With PBEsol+DMFT, we obtain for Ni₃N (nickel nitride) (space group P6₃22) a largest long-lived d-shell local moment in the paramagnetic state of 0.092 μB and a largest instantaneous d-electron local moment of 1.072 μB.

With r2SCAN+rVV10, we obtain for C₁₆H₁₂Br₂N₂ (space group Cc) a ⟨q_Bader⟩(C) of 0.11 e, a ⟨q_Bader⟩(H) of 0.08 e, a ⟨q_Bader⟩(N) of -1.29 e and a ⟨q_Bader⟩(Br) of -0.07 e.

Calculations on YZr4Ir5 (space group P4/mmm) with r²SCAN yield a minimum Zr–Ir interatomic distance of 2.76 Å and a minimum Y–Ir interatomic distance of 3.10 Å.

Calculations on CHf₃Pt (space group Cmcm) with r²SCAN yield a bare plasma frequency ωpl of 2.95 eV, an rms Fermi velocity ⟨v_F²⟩^(1/2) of 3.39 ×10⁵ m/s, an interconnect figure of merit ρλ of 20.8 ×10⁻¹⁶ Ω m², a minimum unscreened plasma frequency of 1.70 eV, a ħω_p (max) of 4.07 eV and a ρ0λ along the best axis of 11.5 ×10⁻¹⁶ Ω m².

Calculations on CdMgSTe (space group Cm) with MACE-MPA-0+D3(BJ) (machine-learned potential) yield a Debye temperature (elastic) of 195.8 K.

With r²SCAN, we obtain for Ba₃IrO₆Sc (space group R3̄c) (for T = 600 K) a cutoff frequency for 50% of the phonon heat transport of 65 cm^-1 and a cutoff frequency for 90% of the phonon heat transport of 228 cm^-1.

With r2SCAN+rVV10, we obtain for C₁₈H₁₆N₂O₄ (space group P1̄) a mh* (21° from a*) of 5.0 m_e, a hole effective mass along a direction 17° from [111̄] of 12 m_e and an effective mass of holes at 19° to the c-axis of 21 m_e.

With r2SCAN+rVV10, we obtain for glassy (GeO₂)₀.₅₁(TiO₂)₀.₄₉ (remark: a learned potential made the glass; this method failed its lab check; its conductivities tend to be low) a 600 K thermal conductivity by the Allen-Feldman (AF) method of 0.942 W/mK.

Calculations on the neutral Hf vacancy in HfN₆Nb₂V₃ (space group P3m1) (supercell size: 48 atoms, reference: pure elements) with HSE (remark: doubtful: it includes the strain energy of another functional's geometry) yield a formation energy of 1.31 eV.

With DFT-LDA, we obtain for a (001) film of Mg5In2Sn2 (about 12 Å thick (on the ordered crystal's own axes)) (remark: doubtful) a density of states N(E) averaged over approximately EF ± 0.2 eV of 0.376 states/eV per atom.

With r²SCAN, we obtain for ZrMnCuSi2 (space group I-4m2) a DOS at the Fermi level of 0.29 per eV per atom.

With r2SCAN+rVV10 with HSE06 band edges, we obtain for Li on Mg's site in MgZnSe2 (space group P-4m2) (in the growth that favours it most) a formation energy (EF = Eg/2) of 0.13 eV.

Calculations on Ba₃O₆Sc₂ (space group I4/mmm) with GW (G0W0 from r2SCAN) yield a calculated electronic band gap of 3.80 eV.

Calculations on AgPt₃ (space group Cmmm) with r²SCAN yield a bare plasma frequency ωpl of 7.09 eV, an rms Fermi velocity ⟨v_F²⟩^(1/2) of 6.10 ×10⁵ m/s, an interconnect figure of merit ρλ of 6.45 ×10⁻¹⁶ Ω m², a minimum unscreened plasma frequency of 6.51 eV, a ħω_p (max) of 7.86 eV and a ρ0λ along the best axis of 5.45 ×10⁻¹⁶ Ω m².

With r²SCAN, we obtain for Ni₂P₂Rb (space group Cmcm) an ωp (E ∥ a) of 3.32 eV, a plasma frequency ωp along b of 4.34 eV, an ωp (E ∥ c) of 0.49 eV and an ωp,mid/ωp,min of 6.8.

With GGA-PBEsol, we obtain for a neutral Zn interstitial in Ba₂Sn₃Zn₆ (space group P31m) (33 atoms per supercell) a density of states N(E) averaged over approximately EF ± 0.4 eV of 0.252 states/eV per atom.

With r²SCAN, we obtain for YbPdAl2 (space group Cmcm) a DOS at the Fermi level of 0.82 per eV per atom.

Calculations on Co2Si (space group Pnma) with vdW-DF-cx yield a magnetic moment of 0.14 Bohr magnetons per atom.

Calculations on Fm3̄m InTe(100) on top of Ia3̄d Y₃Al₅O₁₂(100), fit 2 with r2SCAN+rVV10 yield a shortest distance across the interface of 2.08 Å and an interface dipole potential step ΔV of 0.179 eV.

With r²SCAN, we obtain for BiLaO₂S (space group P3m1) an electron DOS effective mass of 2.0 m_e, a NC (300 K) of 7.2e+19 cm⁻³, a spacing of the two lowest CBs of 1.24 eV, an effective hole mass of 1.2 m_e, a hole DOS effective mass of 2.7 m_e and a VB effective density of states at 300 K of 1.1e+20 cm⁻³.

Calculations on Ba₂EuO₆U (space group P2₁/c) with r²SCAN yield an electron occupation of the 6d subshell per uranium atom of 1.7, an occupied U 6d band centre relative to EF of -4.66 eV, an electron occupation of the 2p subshell per oxygen atom of 4.8 and an occupied O 2p band centre relative to EF of -3.63 eV.

Calculations on a F-for-S substitution in BeS₄Zn₃ (space group I4̄2m) (at the chemical potential limit most favorable to the defect) with r2SCAN with HSE06 band edges yield an energy of formation for net charge +1 with the electron chemical potential at the VBM of -0.06 eV, an energy of formation for net charge 0 with the electron chemical potential at the VBM of 2.74 eV, an energy of formation for net charge -1 with the electron chemical potential at the VBM of 4.92 eV, an energy of formation for net charge -2 with the electron chemical potential at the VBM of 9.14 eV and an energy of formation for net charge -3 with the electron chemical potential at the VBM of 13.05 eV.

Calculations on CdCl₂Mg (space group R3̄m) with HISS (remark: doubtful: the gap is so narrow that the bands may be crossed or inverted) yield a calculated direct gap Eg,dir of 0.986 eV.

Calculations on C₁₀H₈N₂S₂ (space group P2₁/c) (3 GPa) with HSE06+D3 yield a maximum first-shell bond length around sulfur of 1.733 Å and a ΔV/V0 of -15.00 %.

With r²SCAN, we obtain for Sn-119 Moessbauer spectrometry of BiFe₂O₆Sn (space group P1) a tin isomer shift referenced to SnO₂ or CaSnO₃ of 0.32 mm/s, a Sn quadrupole splitting of -0.24 mm/s, a tin electric field gradient (Vzz) of 2.92 ×10²¹ V/m² and an electric field gradient asymmetry η at the tin nucleus of 0.17.

With r2SCAN+rVV10 shifted to the HSE06 gap, we obtain for S₄SnU (space group C2/m) a calculated absorption onset energy minus bandgap of 0.32 eV, a photon energy hν at the 10 per micron onset of direct absorption of 1.59 eV, a direct-transition absorption coefficient α(589 nm) of 25 per μm and an ideal solar cell efficiency for a 0.5 μm thick absorber with direct absorption only of 21.3 %.

Calculations on Al₆As₃NP₂ (space group P3m1) with PET-OMat-S (machine-learned potential) yield a softest optical mode frequency at q = 0 (negative if unstable) of 47.86 cm^-1.

Calculations on O₇WZr₂ (space group C2) with r2SCAN+rVV10 yield a magnetic moment of 0.00 Bohr magnetons per atom.

With DFT-LDA, we obtain for Ca₂O₆ScTa (space group P4/mmm) a calculated direct gap Eg,dir of 1.897 eV.

With r²SCAN, we obtain for the (3-2-12) surface of Ba7Nb(BO3)6 (space group R-3) (ending in O over 2 O) a calculated surface electronic gap of 0.35 eV.

Calculations on the C-Cl pair (C_Si–Clᵢ) in Si (silicon) with HSE (remark: the host may rearrange around C_Si–Cl_i(0)) yield a complex binding energy (neutral pair from neutral constituents, positive means attraction) of 0.53 eV.

In the lab, MgF2 (P42/mnm) shows a shear modulus of 53.9 GPa, a Young's modulus of 139 GPa, a Poisson's ratio of 0.28 (298 K), a C11 of 140.8 GPa (single crystal, 300 K), a C12 of 88 GPa (single crystal) and a C13 of 64.17 GPa (single crystal, 300 K). Calculations on rutile magnesium fluoride (space group P4₂/mnm) with r²SCAN yield a modulus of elasticity in shear (isotropic) of 56.4 GPa, a polycrystalline Young's modulus E of 144 GPa, an isotropic Poisson's ratio of 0.278, an elastic stiffness c11 of 147 GPa, an elastic stiffness c12 of 98.5 GPa and an elastic stiffness c13 of 67.5 GPa.